DFT results

Cr2VB2 (P4_2/mnm, tetragonal) was studied in PBEsol, harmonic, at constant volume, where its constant-volume heat capacity at 298 K (PBEsol, harmonic approximation) equals 89.0 J/(mol K).
Al9Co2Sr (P6/mmm, hexagonal) (element: Al) was studied in PBEsol, harmonic, at constant volume, where its constant-volume heat capacity at 298 K (PBEsol, harmonic approximation) equals 264 J/(mol K).
zirconium nitride (ZrN) (P4/nmm, tetragonal) was studied in PBEsol, harmonic, at constant volume, where its constant-volume heat capacity at 298 K (PBEsol, harmonic approximation) equals 41.4 J/(mol K). Experimentally, ZrN (Fm-3m) has a heat capacity of 40.4 J/(mol K) (298 K).
Within PBEsol, harmonic, at constant volume, PrLi3Sb2 (P-3m1, trigonal) is found to have a constant-volume heat capacity at 298 K (PBEsol, harmonic approximation) of 135.6 J/(mol K).
BaIn4 (I4/mmm) (element: Ba) was studied in PBEsol, harmonic, at constant volume, where its constant-volume heat capacity at 298 K (PBEsol, harmonic approximation) equals 122.5 J/(mol K).
NdSbTe (P4/nmm, tetragonal) was studied in PBEsol, harmonic, at constant volume, where its constant-volume heat capacity at 298 K (PBEsol, harmonic approximation) equals 73.2 J/(mol K). In the lab, NdSbTe (P4/nmm) shows a heat capacity of 74.01 J/(mol K) (tetragonal ZrSiS-type, single crystal, 295 K, relaxation calorimetry).
KNd2CuS4 (Cmcm) was studied in PBEsol, harmonic, at constant volume, where its constant-volume heat capacity at 298 K (PBEsol, harmonic approximation) equals 187.2 J/(mol K).
Within PBEsol, harmonic, at constant volume, PtLi2Sb (F-43m, cubic) (element: Sb) is found to have a constant-volume heat capacity at 298 K (PBEsol, harmonic approximation) of 89.2 J/(mol K).
chalcopyrite copper aluminum ditelluride (CuAlTe2) (element: Te) was studied in PBEsol, harmonic, at constant volume, where its constant-volume heat capacity at 298 K (PBEsol, harmonic approximation) equals 93.6 J/(mol K).
Within PBEsol, harmonic, at constant volume, SmBN2 (R-3m) is found to have a constant-volume heat capacity at 298 K (PBEsol, harmonic approximation) of 69.6 J/(mol K).
Within PBEsol, harmonic, at constant volume, PaCsO3 (Fd-3m, cubic) is found to have a constant-volume heat capacity at 298 K (PBEsol, harmonic approximation) of 108.5 J/(mol K).
L12 LuAl3 (Pm-3m) (element: Al) was studied in PBEsol, harmonic, at constant volume, where its constant-volume heat capacity at 298 K (PBEsol, harmonic approximation) equals 90.8 J/(mol K).
Within PBEsol, harmonic, at constant volume, InIr2Er (Fm-3m, cubic) is found to have a constant-volume heat capacity at 298 K (PBEsol, harmonic approximation) of 96.4 J/(mol K).
Within PBEsol, harmonic, at constant volume, BiBa3N (R3m, rhombohedral) (element: Ba) is found to have a constant-volume heat capacity at 298 K (PBEsol, harmonic approximation) of 120.0 J/(mol K).
LiOH (I41/acd) was studied in PBEsol, harmonic, at constant volume, where its constant-volume heat capacity at 298 K (PBEsol, harmonic approximation) equals 45.6 J/(mol K). Measurements on LiOH (P4/nmm) find a heat capacity of 49.66 J/(mol K) (298 K).
Tb3Fe2N5 (Immm) was studied in PBEsol, harmonic, at constant volume, where its constant-volume heat capacity at 298 K (PBEsol, harmonic approximation) equals 196 J/(mol K).